Computed values

According to r2SCAN+D3(BJ)-ATM, a neutral O vacancy (next to 2 Ge) in Sr2GeO4 (I4/mmm) (35-atom cell, from the pure elements) has an E_f of 5.16 eV. At the r2SCAN+SOC level, CrIrMoRh (Pmmm) shows a Cr orbital moment for magnetization along the b axis of 0.023 Bohr magnetons and a Rh orbital moment for magnetization along the b axis of 0.011 Bohr magnetons. At the r2SCAN level, Ba2Ga7Sn (P-4m2) shows a root-mean-square Fermi velocity of 1.00 ×10⁶ m/s, a ħω_ln of 12 meV, a λ-weighted rms phonon frequency √⟨ω²⟩ of 14 meV, a λ⟨ω²⟩ of 78 meV², a phonon energy at 50% of the integrated e-ph coupling strength λ of 12 meV and a highest phonon energy ħω_max of 25 meV. According to r2SCAN+U, Na4NiO6Ru (C2) has a shortest Ru–O distance of 1.93 Å, a shortest Ni–O distance of 1.97 Å and a shortest Na–O distance of 2.23 Å. According to HSE06, a Ba2CaO6U(010) slab (P2_1/c) (top layer O, then O and Ba2CaUO2, from the bulk band edges) has an E_vac − E_CBM of 2.51 eV. According to r2SCAN, gamma-orthorhombic B has a pressure coefficient of the band gap dE_g/dP of -3.7 meV/GPa, a computed band-gap deformation potential dE_g/d ln V of 0.83 eV, a computed dE_g^dir/d ln V of 1.19 eV and a bulk modulus under hydrostatic loading of 225 GPa. Experimentally, it has a bulk modulus of 227 GPa (gamma-B, orthorhombic, single crystal, single-crystal XRD under pressure). At the HSE06 level, Cr2FeS3Se (Cm) shows a computed minimum direct band gap of 1.82 eV. At the r2SCAN level, MnMo3V6 (P2_1/m) shows a DOS at the Fermi level of 0.81 per eV per atom. At the r2SCAN+rVV10 level, a random alloy of Pb0.756Sr0.244Se (Fm-3m) shows an average Pb–Se bond length of 3.08 Å and an average Sr–Se bond length of 3.09 Å. According to HSE06+SOC, BaSb (P-62m) has an undoped thermopower at 300 K with ∇T along a of 379 uV/K, an undoped thermopower at 600 K with ∇T along a of 282 uV/K, an undoped thermopower at 900 K with ∇T along a of 246 uV/K, an intrinsic Seebeck coefficient along the c axis at 300 K of -699 uV/K, an intrinsic Seebeck coefficient along the c axis at 600 K of -452 uV/K and an intrinsic Seebeck coefficient along the c axis at 900 K of -378 uV/K. According to r2SCAN, Ba(ClO3)2 (Fdd2) has a max. e31,f (clamped film) of 0.26 C/m2 and a (e_31,f²/ε)_max of 1.1 GPa. At the r2SCAN+rVV10 level, CuSnTe3Tl (P2_1/m) shows a ρλ figure of merit along the worst transport axis of 75.0 ×10⁻¹⁶ Ω m². According to r2SCAN, Al7Co2Ga3Zr2 (Cmm2) has a mean atomic volume of 15.8 A^3/atom. According to BEEF-vdW, the V_Ni^0 defect in Hf2Ni4Sb4Zr (I-42m) (33-site supercell, all Δμ = 0 relative to the elemental phases) (remark: doubtful: it includes the strain energy of another functional's geometry) has an E_f of 1.25 eV. At the HSE06 level, MgS (P6_3/mmc) shows a computed band gap of 4.00 eV. At the r2SCAN+U level, Sr3TiTaO7 (Imm2) shows a Fermi-level DOS projected onto Sr 4d orbitals (per eV per Sr atom) of 0.024, a Fermi-level DOS projected onto Ti 3d orbitals (per eV per Ti atom) of 0.66, a Fermi-level DOS projected onto Ta 5d orbitals (per eV per Ta atom) of 0.38 and a Fermi-level DOS projected onto O 2p orbitals (per eV per O atom) of 0.023.